First-principles data

Within DFT-LDA, NaNbS2 [P63/mmc] is found to have a calculated minimum direct band gap of 1.444 eV.
Within PBE0@PBE, Ga2AlN3 [P3m1] (+3% biaxial strain in the (0001) plane) is found to have a calculated minimum direct band gap of 3.811 eV. Experiment gives Ga2AlN3 (alloy, P63mc) a band gap of 4.09 eV (film, photoluminescence peak).
SnSi7C8 [Cm] was studied in GGA-PBEsol, where its calculated minimum direct band gap equals 1.554 eV.
zinc-blende ZnS (-1.2% equibiaxial strain in (001)) was studied in LDA (VWN), where its calculated minimum direct band gap equals 2.000 eV. In experiments on unstrained ZnS (sphalerite, F-43m), the band gap is 3.6 eV (at Γ).